compound  space group  case  theory  remark  result  experimental value
monoclinic LiEu2IrO6  P21/c  -  DFT (r2SCAN)  -  Eu 5d PDOS at EF (states/eV/Eu atom) 0.053; Eu 4f PDOS at EF (states/eV/Eu atom) 2.52; Ir 5d PDOS at EF (states/eV/Ir atom) 0.74; O 2p PDOS at EF (states/eV/O atom) 0.14  -
hexagonal Zr5RuSb3  P63/mcm  -  DFT (r2SCAN)  -  E_f -0.72 eV per atom  -
painite (CaAl9ZrO15(BO3))  -  neutral oxygen vacancy (V_{O}), Wyckoff site 6h, x = 0.55, y = 0.4, z = 0.25, oxygen-rich growth  DFT (r2SCAN)  -  formation energy without structural relaxation 7.23 eV; change in net magnetisation 0.0 Bohr magnetons  -
monoclinic Ca2Mg3Pt2Sn  Cm  -  DFT (r2SCAN)  -  G 26.0 GPa; Young's modulus (Y) 68.1 GPa; Poisson's coefficient ν 0.31; density 6.10 g/cm³; bulk modulus B 58.8 GPa; elastic anisotropy (universal index) 1.3  -
triclinic SrAs2Se4  P1  -  r²SCAN+rVV10  -  G 9.0 GPa; Young's modulus (Y) 23.7 GPa; Poisson's coefficient ν 0.32; density 4.60 g/cm³; bulk modulus B 22.0 GPa; elastic anisotropy (universal index) 4.2  -
Rb2CuF4  Cmce  -  r²SCAN+U  -  depth of the opposite-spin VBM below the overall VBM 0.04 eV; onset of opposite-spin states above the bottom of the conduction band 2.15 eV  -
Ca2ScGaTe5  Cmc21  -  r²SCAN+rVV10  -  conduction-band density-of-states effective mass 0.59 m0; 300 K effective density of conduction-band states NC 1.1e+19 per cm³; energy distance from the lowest conduction band to the next 0.13 eV; hole effective mass mh* 0.63 m0; hole DOS effective mass 0.81 m0; 300 K effective density of valence-band states NV 1.8e+19 per cm³  -
SrBi2SnS6  R3  -  r²SCAN+rVV10  -  conduction-band effective mass 1.50 m0  -
orthorhombic Ba4SeS3  Cmmm  -  r²SCAN+rVV10 and r²SCAN  -  frequency of the strongest IR mode 155 cm⁻¹; IR intensity of the most intense mode 609 km/mol; IR intensity summed over all modes 2615 km/mol; wavenumber of the highest-lying longitudinal polar phonon 246 cm⁻¹  -
rhombohedral BeS  R3m  -  r²SCAN shifted to the HSE06 gap  -  photon energy at which the direct absorption coefficient reaches 1 μm⁻¹ 6.16 eV; calculated absorption onset relative to the band gap 2.06 eV; photon energy at which the direct absorption coefficient reaches 10 μm⁻¹ 6.76 eV; 589 nm absorption coefficient due to k-conserving transitions 0.00 per μm; ideal solar cell efficiency for a 0.5 μm thick absorber with direct absorption only 0.0 %  -
monoclinic Mg(NO3)2·2H2O  P21/c  -  r²SCAN+rVV10  -  conduction-band mass along the layers 6.7 m0; conduction-band density-of-states effective mass 4.8 m0; 300 K effective density of conduction-band states NC 2.6e+20 per cm³; energy distance from the lowest conduction band to the next 0.05 eV; hole effective mass mh* 9.7 m0; in-plane mh* 8.6 m0  -
hedyphane (Ca2Pb3(AsO4)3Cl)  -  -  DFT (r2SCAN)  -  minimum arsenic–oxygen bond distance d_min 1.68 Å; minimum lead–oxygen bond distance d_min 2.38 Å; minimum calcium–oxygen bond distance d_min 2.42 Å; minimum lead–chlorine bond distance d_min 3.11 Å  -
Mg6Ag5Ge  P2/m  -  DFT (r2SCAN)  -  per-atom electron population of the occupied Ag(4d) states 9.9; occupied Ag 4d band center relative to the Fermi level -5.48 eV; per-atom electron population of the occupied Ge(4s) states 1.8; occupied Ge 4s band center relative to the Fermi level -8.53 eV; per-atom electron population of the occupied Ge(4p) states 4.1; occupied Ge 4p band center relative to the Fermi level -2.98 eV  -
hexagonal BiZnFe11O19  P63mc  -  r²SCAN+U  -  max. atomic moment 3.97 Bohr magnetons; magnetization 0.83 T; energetic preference for ferromagnetism over the lowest-lying alternative ordering -177 meV per magnetic atom  -
tetragonal Ta4Fe5Zn  P4/mmm  -  DFT (r2SCAN)  -  per-atom electron population of the occupied Ta(5d) states 4.1; occupied Ta 5d band center relative to the Fermi level -2.72 eV; per-atom electron population of the occupied Fe(3d) states 6.9; occupied Fe 3d band center relative to the Fermi level -2.02 eV; per-atom electron population of the occupied Zn(3d) states 9.9; occupied Zn 3d band center relative to the Fermi level -7.30 eV  -
trigonal TiTaAlC  P-3m1  -  DFT (r2SCAN)  -  density of states at the Fermi level 0.24 per eV per atom  -
triclinic C12H11NO4  P-1  -  r²SCAN+rVV10  -  E_f -0.25 eV per atom  -
tetragonal Tl4CdI6  P4/mnc  -  r²SCAN+rVV10  -  average volume per atom 36.5 Å3/atom  volume 37.16 Å³/atom (293 K, diffraction)
monoclinic Cs5Au2  C2/c  -  DFT (r2SCAN)  -  calculated band gap Eg 0.00 eV  -
cubic InAl3As4  P-43m  anion: As  DFT (r2SCAN)  -  reaction energy for hydrolysis to AsH3 -1.78 eV per H₂O  -
monoclinic Sr2VN3  C2/c  silicon replacing vanadium (Si_{V})  r²SCAN with HSE06 band edges  further charges may be stable  acceptor level (−1/0) above Ev 0.66 eV; acceptor level (−1/0) below Ec 1.88 eV  -
trigonal MgPb3Sn2Se6  P3m1  -  optB88-vdW  doubtful: the gap is so narrow that the bands may be crossed or inverted  calculated lowest direct band-gap energy E_dir 0.132 eV  -
t-HfO2(100) on monoclinic TaON(100), lattice match 2  -  -  r²SCAN+rVV10 with HSE06 band edges  -  valence-band offset (HfO2 minus TaON) -0.485 eV; conduction-band offset (HfO2 minus TaON) 2.74 eV  -
Cu3AsSe2S2  C2  -  DFT (r2SCAN)  -  real permittivity ε′ at 633 nm 8.3; imaginary relative permittivity (2nk) at 633 nm 6.7  -
monoclinic KEuPdO3  C2/m  (201) surface plane, terminated by O over Eu  DFT (r2SCAN)  -  mean of the two principal surface stresses (tension positive) 0.2 N/m  -
monoclinic RbK(NO3)2  C2/c  -  DFT (r2SCAN)  -  electron effective mass at 2° from [101] 1.9 m0; conduction-band effective mass along b 2.2 m0; electron effective mass at 11° from [10−1] 5.0 m0  -
orthorhombic CdGeAsP  I212121  indium replacing cadmium (In_{Cd}), growth conditions most conducive to defect formation  r²SCAN with HSE06 band edges  -  ΔHf (EF = E_VBM + Eg/2) 0.20 eV  -
cubic Ag2Ru2O7  Fd-3m  -  DFT (r2SCAN)  -  E_f -0.74 eV per atom  -
tetragonal Nb2Rh9Ga  P4/mmm  -  DFT (r2SCAN)  -  volume-normalized absorption cross section of a small nanosphere in water (400–700 nm) 7.1 μm²/μm³; volume-normalized absorption cross section of a small nanosphere in water (700–1350 nm) 2.9 μm²/μm³  -
amorphous Hf2Si2O5N2  -  Ag on Si's site  hybrid DFT (HSE06)  this method missed its lab check in oxides; a learned potential made the glass  σ[ε_vert(0→-1) − E_VBM] over sites 0.64 eV; σ[ε_vert(-2→-1) − E_VBM] over sites 0.20 eV; σ[ε_vert(-2→-3) − E_VBM] over sites 0.33 eV; σ[ε_vert(-3→-2) − E_VBM] over sites 0.24 eV  -
orthorhombic CsBa2CoO4  Cmcm  -  r²SCAN+U  -  E_f -2.10 eV per atom  -
orthorhombic MgInGa4  Immm  -  DFT (r2SCAN)  -  ρλ along the worst axis 15.2 ×10⁻¹⁶ Ω m²  -